HgCd3As2I3 (Pa-3), element: Hg | r2SCAN, harmonic | min ω$_{opt}$(Γ) (r2SCAN, < 0 if imaginary) 4 1/cm | highest Γ-point phonon frequency without LO-TO splitting (r2SCAN) 263 1/cm | r2SCAN frequency of the softest cell-doubling mode (imaginary shown as negative) 15 1/cm | phonon ω$_{min}$ (r2SCAN, negative if imaginary, else 0) 0 1/cm | highest phonon frequency calculated with r2SCAN 263 1/cm | avg. phonon freq. (DFT, r2SCAN) 95 1/cm
ScPdYSe$_{3}$ (Cmcm, No. 63) | r2SCAN meta-GGA | electron effective mass 0.66 m_0
GaAgSr$_{3}$ (Cmcm, No. 63) | r2SCAN+rVV10 | closest Sr–Ga contact distance 3.26 Å | closest Sr–Ag contact distance 3.31 Å
La5Al2As (I4/mcm) | r2SCAN meta-GGA | V$_{zz}$ at the Al nucleus -1.53 ×10²¹ V/m² | magnitude of C$_{Q}$(Al) 5.43 MHz | highest ν$_{NQR}$(Al) 1.63 MHz | V$_{zz}$ at the As nucleus -8.90 ×10²¹ V/m² | η$_{Q}$(As) 0.00
PtDySi (Pnma, No. 62) | r2SCAN meta-GGA | energy of the highest-frequency phonon mode 42 meV
Cu$_{5}$PtLa$_{2}$ (Cmcm, No. 63) | r2SCAN meta-GGA | R at λ = 450 nm 48 % | R at λ = 550 nm 48 % | R at λ = 633 nm 58 % | R at λ = 650 nm 59 %
amorphous Ge$_{25}$S$_{75}$ (at.%) | r2SCAN+rVV10 (remark: a learned potential made the glass) | phonon heat capacity C$_{v}$(500 K) in the harmonic approximation 0.562 J g⁻¹ K⁻¹ | phonon heat capacity C$_{v}$(600 K) in the harmonic approximation 0.570 J g⁻¹ K⁻¹
HgSn$_{2}$Pb$_{3}$Se$_{6}$ (C2/m, No. 12) | r2SCAN meta-GGA | θ$_{D}$^el 181.3 K
CaWO4 (I41/a), at 600 K | r2SCAN meta-GGA | κ$_{ph}$ 1.7 W/(m·K) | k$_{L}$ (no isotope scattering) 1.7 W/(m·K) | lattice thermal conductivity at a grain size of 100 nm 1.6 W/(m·K) | lattice contribution to the thermal diffusivity 0.59 mm²/s | volumetric heat capacity at constant volume 2.91 MJ/(m³ K) | heat-capacity-weighted mean anharmonic linewidth relative to frequency (%) 5.5
SnTiS$_{3}$ (Pnma, No. 62) | r2SCAN with spin–orbit coupling (remark: The undoped crystal's own electrons and holes change the coefficient by 10 μV/K or more up to 10¹⁹ per cm³ at 600 K and up to 10²⁰ at 900 K, and the second set's often at heavier doping and lower temperature too. Those values hang on the gap, and on giving electrons and holes the same relaxation time. r2SCAN usually makes a gap too narrow. HSE06 gives these bands a gap of 0.82 eV) | Seebeck coefficient at zero doping and T = 300 K 185 uV/K | Seebeck coefficient at zero doping and T = 600 K 88 uV/K | Seebeck coefficient at zero doping and T = 900 K 50 uV/K
AlCr$_{4}$Si (P4/mmm, No. 123) | r2SCAN meta-GGA | nearest-neighbour Cr–Cr distance 2.50 Å | closest Cr–Si contact distance 2.51 Å | closest Cr–Al contact distance 2.61 Å
MgZn2P2, (11-20) film, about 8 Å thick (on the ordered crystal's own axes), with Cd for the outermost Zn | OFR2 | electron affinity (EA) 3.85 eV
GdNiO2 (C2/m) | r2SCAN+U | ΔE$_{hull}$ 297 meV atom⁻¹ | ρ$_{calc}$ 6.41 g cm⁻³
ordered Cd$_{0.8}$Zn$_{0.2}$O (R3m, No. 160), (11-20) slab, top layer Cd$_{4}$ZnO$_{5}$, then Cd$_{4}$ZnO$_{5}$, from the bulk band edges | r2SCAN meta-GGA | surface ionization potential (IP) 5.73 eV
Tm3Au3Sb4 (I-43d) | r2SCAN meta-GGA | highest infrared-active longitudinal optical mode frequency 171 1/cm
Sn$_{3}$AlTi$_{12}$ (Pmmm, No. 47) | r2SCAN meta-GGA | magnetic moment 0.75 μB per atom
α-Eu$_{2}$GeS$_{4}$ | r2SCAN and HSE06 | high-frequency dielectric constant 5.13 | lattice contribution to the static dielectric constant 6.03 | refractive index n 2.26 | birefringence 0.042 | normal-incidence reflectance below the band gap 0.150 | clamped-ion polarisability 23.8 Å³ per formula unit
CrIn$_{2}$F$_{6}$ (P-1, No. 2) | r2SCAN+U | 2p-projected electron count per F site in the occupied bands 5.6 | barycentre of the filled part of the F 2p band referenced to the valence band edge E$_{v}$ -5.79 eV
Ti3Fe20B6 (Fm-3m) | r2SCAN meta-GGA | plasma frequency ω$_{p}$ 2.52 eV | square root of the mean-square Fermi velocity 1.95 ×10⁵ m/s | product of resistivity and mean free path 21.3 ×10⁻¹⁶ Ω m² | degree of transport spin polarisation 78 %
Mg$_{2}$GeO$_{4}$ (Fd-3m, No. 227) | r2SCAN+D3(BJ) | cell volume per atom 9.9 Å³ per atom; vs observed: volume = 10.01 Å³/atom (diffraction)
AuLiS (Fddd, No. 70), (001) slab | r2SCAN meta-GGA (remark: perhaps lowered by a distortion) | surface energy γ 0.52 J m-2
Al$_{3}$Ag$_{7}$La$_{2}$ (P2/m, No. 10) | r2SCAN meta-GGA | elastic constant C$_{44}$ 35.6 GPa | elastic constant C$_{55}$ 35.5 GPa | elastic constant C$_{66}$ 40.2 GPa | elastic constant C$_{15}$ 1.8 GPa | elastic constant C$_{25}$ -3.3 GPa | elastic constant C$_{35}$ 2.6 GPa
AgPd$_{2}$Ca$_{3}$ (P4/mmm, No. 123), point defect Au$_\text{Ag}$, 1 in 4 | N12 | density of states N(E) averaged over approximately E$_{F}$ ± 0.4 eV 0.420 states/eV per atom
Cd3ZnTeS3 (Pmm2) | HSE06 hybrid DFT | ρ$_{calc}$ 4.956 g cm⁻³ | mean NN distance 2.492 Å | cell length a 4.220 Å | cell parameter along the b axis 8.328 Å | c 5.972 Å | mean nearest-neighbour (NN) distance of sulfur for a coordination number of 4 2.532 Å